Simulation summary

1. B1 HRb: PET-OMAD-S (machine-learned potential) mean atomic volume 26.1 Å^3/atom; vs measured: volume = 27.35 Å³/atom (298 K, diffraction)
2. Cs2NiAs2 (Cmcm): PBE mean atomic volume 33.5 Å^3/atom
3. monoclinic BiNa5O5 (C2/m, #12): r2SCAN mean atomic volume 13.7 Å^3/atom
4. PbFCl-type BaFI: rev-vdW-DF2 mean atomic volume 28.5 Å^3/atom; vs measured: volume = 28.74 Å³/atom (diffraction)